First-principles data

When unstrained WO3 (P21/c) is measured, the smallest direct gap is 3.5 eV (direct optical gap, photoelectrochemical). With HSE06@PBE, we obtain for ReO3-type WO3 (-1.5% (001) biaxial strain) a calculated smallest direct gap of 3.243 eV.

In the lab, Al0.5In0.5N (alloy, wurtzite, P63mc) shows an optical gap of 2.56 eV (film, sputtered on sapphire, degenerate n-type 10^20-10^21 cm-3, Burstein-Moss shifted). With r²SCAN+D3(BJ), we obtain for InAlN2 [P3m1] (-3.6% biaxial strain in the (10-10) plane) a calculated smallest direct gap of 1.457 eV.

When Mo0.25W0.75S2 (alloy, P63/mmc) is measured, the band gap is 2.27 eV (1 layer, 300 K, scanning tunnelling spectroscopy). With HSE06, we obtain for rhombohedral ordered Mo0.25W0.75S2 [R3m] (-2.25% (0001) biaxial strain) a calculated smallest direct gap of 2.029 eV.

With WC, we obtain for a (110)-oriented pyrite-type ZnSe2 surface (4.5 Å thick layer) a calculated smallest direct gap of 1.162 eV.

Calculations on orthorhombic ordered Si0.5Ge0.5C7 [Imm2] ((100) in-plane biaxial strain of +1.5%, no out-of-plane cell relaxation) with HSE06@PBE yield a calculated smallest direct gap of 2.260 eV.

With PBE0@PBE, we obtain for tetragonal Cd2BeSe3 [I-4m2] a calculated smallest direct gap of 2.710 eV.

In the lab, unstrained CaSe (Fm-3m) shows a smallest direct gap of 4.9 eV (at an unstated temperature). Calculations on rocksalt CaSe (under uniaxial strain of +1.5% in the [001] direction) with HSE06 yield a calculated smallest direct gap of 4.075 eV.

As measured, BaF2 (Fm-3m) at ambient pressure has a smallest direct gap of 11.0 eV (far-UV reflectance). Calculations on cubic BaF2 [Fm-3m] (at p = 12 GPa) with HSE06@PBE yield a calculated smallest direct gap of 9.607 eV.

In experiments on In0.5Ga0.5N (alloy, wurtzite, P63mc), the band gap is 1.75 eV (film, 295 K, optical absorption). Calculations on InGaN2 [P-4m2] (-2.4% uniaxial strain along [001]) with HSE06@PBE yield a calculated smallest direct gap of 1.424 eV.

Experimentally, Si3N4 (γ, spinel, Fd-3m) has a band gap of 5.05 eV. With HSE06+D3(BJ), we obtain for β-Si3N4 [P6_3/m] (initialized in the P63 phase) a calculated smallest direct gap of 6.004 eV and an energy relative to the P63/m structure of 0.00 meV/atom.

Calculations on trigonal ScAl2N3 [P3m1] (under uniaxial strain of +2% in the [0001] direction) with PBE+D2 yield a calculated smallest direct gap of 3.102 eV.

When PbTe (Fm-3m) is measured, the smallest direct gap is 0.32 eV (rocksalt, 300 K, direct). With revPBE, we obtain for B1 PbTe a calculated smallest direct gap of 0.981 eV.

With mBJ, we obtain for orthorhombic Hg2MgSTe2 [Imm2] (under uniaxial strain of +1% in the [100] direction) a calculated smallest direct gap of 0.762 eV.

Calculations on cubic NaLi2Sb [Fm-3m] (at p = 5 GPa) with GW (G0W0 from PBE) yield a calculated smallest direct gap of 3.376 eV.

As measured, Cs2PbSnI6 (alloy, Pnma) has a band gap of 1.35 eV (film, optical absorption onset). Calculations on Cs2PbSnI6 [P4/m] (at 2 GPa) with revPBE+D3(BJ) yield a calculated smallest direct gap of 0.288 eV.

Calculations on a (11-20)-oriented trigonal Al3Sb2As surface [P3m1] (4.3 Å thick layer) with HSE06@PBE yield a calculated smallest direct gap of 2.319 eV.

Measurements on AlN (wurtzite, P63mc) at ambient pressure find a band gap of 6.2 eV (300 K, direct). Calculations on wurtzite AlN [P63mc] (at 20 GPa) with r2SCAN yield a calculated smallest direct gap of 5.397 eV.

Measurements on BN (hexagonal (h-BN), P63/mmc) find a smallest direct gap of 6.45 eV (film, doped, 300 K, photocurrent excitation spectroscopy). Calculations on wurtzite BN ((11-20) in-plane biaxial strain of +1.6%, no out-of-plane cell relaxation) with PBEsol yield a calculated smallest direct gap of 7.980 eV.

Calculations on PbTiO3 [P4mm] (+3% biaxial strain in the (001) plane) with r²SCAN0 yield a calculated smallest direct gap of 3.957 eV.

With PBE+D3(BJ), we obtain for Mg3Se2S [Cmc21] a calculated smallest direct gap of 2.692 eV.

With PBEsol, we obtain for rhombohedral AlBP2 [R3m] (uniaxially strained by +2% along [11-20], zero transverse strain) a calculated smallest direct gap of 1.260 eV.

With r²SCAN+rVV10, we obtain for antifluorite Li2Te (at p = 3 GPa) a calculated smallest direct gap of 4.194 eV.

When AgAlTe2 (I-42d) is measured, the band gap is 2.27 eV (chalcopyrite, direct). With HSE06@PBE, we obtain for tetragonal AgAlTe2 [I-42d] a calculated smallest direct gap of 2.011 eV.

Calculations on rocksalt BaTe [Fm-3m] (under uniaxial strain of +1.5% in the [001] direction) with r2SCAN yield a calculated smallest direct gap of 2.333 eV.